Calculated properties

| Crystal | Space group | System | Theory | Result | measured |
|---|---|---|---|---|---|
| ZnAuCa2N | P2_1/m | - | r²SCAN | worst-axis ρ0λ 69.6 ×10⁻¹⁶ Ω m² | - |
| Nd4O4Se3 | Amm2 | - | r²SCAN | mean atomic volume 20 Å³/atom | volume = 19.66 Å³/atom (293 K, diffraction) |
| ZnS | P6_3mc | -1.2% uniaxial strain along [11-20] | r²SCAN | energy difference ΔE with respect to the unstrained lattice 0.990 meV per atom; σ_uniaxial (tensile > 0) -1.242 GPa | - |
| CuMg | P4/mmm | on the lattice of MgNi | HSE | N(E) within ~0.2 eV of EF 0.233 states/eV per atom; ⟨vF⟩ 13.82 10⁵ m/s | - |
| VTl2I4Br2 | C2/m | - | r2SCAN+U+rVV10 | average electron effective mass 3.00 m_0 | - |
| Rb2SrCd2S4 | C2/m | +2% biaxial strain in the (001) plane, other dimensions held | HSE | computed lowest direct bandgap 2.685 eV | - |
| Cd5B3O9F | Cm | - | r²SCAN | electron Fröhlich coupling constant 2.44; electron polaron binding energy 112 meV; m*_pol (electron) 0.63 m_0; hole Fröhlich coupling constant 11.4; mean longitudinal optical phonon energy 44 meV | - |
| YScO3 (001) with a GaAs (110) overlayer | - | - | r2SCAN+rVV10 with HSE06 band edges | barrier height for holes going from GaAs to YScO3 2.65 eV; barrier height for electrons going from YScO3 to GaAs -2.34 eV | - |
| VRu5Ga4 | P4/mmm | - | r²SCAN | DOS at EF 0.58 per eV per atom | - |
| ZnTe (110) with a MgF2 (110) overlayer | - | - | r2SCAN+rVV10 with HSE06 band edges | barrier height for holes going from MgF2 to ZnTe -6.23 eV; barrier height for electrons going from ZnTe to MgF2 1.37 eV | - |
| Al2CaP2 | P6_3/mmc | at 600 K | r²SCAN | median phonon MFP for thermal transport 17 nm; median vg of heat-carrying phonons 3.7 km s⁻¹; thermal-conductivity-weighted median phonon lifetime 5.0 ps | - |
| PbSb2O6-type CaSb2O6 | P-31m | - | r²SCAN | largest eigenvalue of κ_lat (r2SCAN, phonon BTE, T = 300 K) 16.66 W/mK | - |